[HSE06+D3(BJ)] S (space group I4/mmm, #139), pressure: 2 GPa: density of states within about 0.2 eV of the Fermi level = 0.236 states/eV per atom, mean Fermi velocity = 11.82 10⁵ m/s
[r2SCAN+rVV10 shifted to the HSE06 gap] ordered SnSe1.5S0.5 (space group R-3m, #166): calculated onset above band gap = 0.82 eV, onset of direct absorption at 10 per μm = 2.87 eV, direct absorption at 589 nm = 1.7 per μm, efficiency of an ideal solar cell 0.5 μm thick by direct absorption = 14.5 %
[HSEsol] TaNb2Au6Pb3 (space group Cmmm): volume = 19.6 Å³/atom
[DFT-r2SCAN] Sr3CaPt6Cu2 (space group R3m, #160): volume = 19.1 Å³/atom
[DFT-r2SCAN] diamond cubic Si, Ga substitutional next to a B substitutional: binding energy (positive if they attract) (B_Si(-1) + Ga_Si(-1) → B_Si–Ga_Si(-2)) = -0.42 eV
[DFT-r2SCAN] La2RuCu3Sn4 (space group P-4m2, #115): states at the Fermi level per eV per atom of its element (La 5d) = 0.57, states at the Fermi level per eV per atom of its element (La 4f) = 0.081, states at the Fermi level per eV per atom of its element (Ru 4d) = 0.81, states at the Fermi level per eV per atom of its element (Cu 3d) = 0.085, states at the Fermi level per eV per atom of its element (Sn 5s) = 0.045, states at the Fermi level per eV per atom of its element (Sn 5p) = 0.26
[DFT-r2SCAN] Lu3Y13O24 (space group C2, #5): electron Frohlich coupling = 1.89, electron polaron binding = 140 meV, electron polaron mass = 0.77 m_e, mean longitudinal polar phonon = 72 meV
[HSE06+D3(BJ)] 2H-TaS2 (space group P63/mmc, #194), -0.5% biaxial strain parallel to (0001): volume = 17.8 Å³/atom; vs experimental value: unstrained TaS2 (P63/mmc): volume 19.18 Å³/atom (diffraction)
[DFT-PBEsol] InGa4As3Sb2 (space group Imm2, #44): volume = 26.1 Å³/atom
[r2SCAN+SOC] NaSr4B3N6 (space group Im-3m, #229): valence split off energy = 0.028 eV, valence spin splitting = 0.00 meV, valence spin splitting coefficient α = 0.00 eV Å, conduction spin splitting = 0.00 meV, conduction spin splitting coefficient α = 0.00 eV Å
[r2SCAN+rVV10 with HSE06 band edges] AgAlSiSe4 (space group I-4, #82), N on the Se site, under the most favorable growth conditions for the defect (remark: further charges may be stable): formation energy with Fermi level at valence band top (charge 0) = 2.79 eV, formation energy with Fermi level at valence band top (charge -1) = 3.21 eV
[DFT-r2SCAN] RbAuSeTe2 (space group C2/c, #15): lowest optical phonon at the zone centre (negative if imaginary) = 12.08 cm⁻¹